TiNiPd2 in P4/mmm; r²SCAN; density: 9.69 g/cm3; energy relative to the most stable decomposition products: 51 meV atom⁻¹; atomization energy per atom: 4.93 eV atom⁻¹; density of states at the Fermi energy: 0.26 per eV per atom
K$_{3}$Ta(O$_{2}$)$_{4}$ in I$\bar{4}$2m; r²SCAN (remark: without LO-TO splitting); maximum zone-center phonon frequency (no LO-TO splitting): 901 1/cm; vs experiment: highest zone-centre phonon = 833 cm⁻¹ (powder, room-temperature Raman)